Calculated properties

When Cl5 Co1 Pb1 Rb1 (C2/c) is calculated with r2SCAN+U+rVV10, the volume per atom is 31.1 A^3/atom. We ran r2SCAN on Sc2TcGe2 (C2/m) and found that its volume per atom is 18.4 A^3/atom. Experiment gives Ge2 Ti1 (Fddd) a volume of 15.97 Å³/atom (diffraction). We ran r2SCAN+SOC on Ge2 Ti1 (I4/mmm) and found that its volume per atom is 16.1 A^3/atom. We ran PBEsol on Mg3 Sn3 Ta1 Zn3 Zr2 (P1̄) (P-1 order with 67% unlike pairs) and found that its volume per atom is 18.6 A^3/atom. We ran SevenNet-0 (machine-learned potential) on N1 O1 Y8 (C2) (1 + 1 superlattice) and found that its volume per atom is 30.6 A^3/atom. We ran MACE-MPA-0 (machine-learned potential) on Co3 Fe4 Ni1 (Im3̄m) and found that its volume per atom is 11.7 A^3/atom. When Cu1 F6 Tc1 (R3̄) (-1.5% biaxial strain in the (0001) plane) is calculated with SevenNet-0 (machine-learned potential), the volume per atom is 13.9 A^3/atom. When Ge1 Hf3 (I4̄) is calculated with r2SCAN, the volume per atom is 20.3 A^3/atom. When Ni1 S5 Ta2 (Cmcm) is calculated with r2SCANh, the volume per atom is 20.8 A^3/atom. When As2 N1 V4 (Pbam) is calculated with r2SCAN, the volume per atom is 13.0 A^3/atom. When Ni1 P1 Pr1 (P6₃/mmc) is calculated with PBE, the volume per atom is 18.7 A^3/atom. We ran r2SCAN on Rh2CuB (Cmcm) and found that its volume per atom is 11.5 A^3/atom.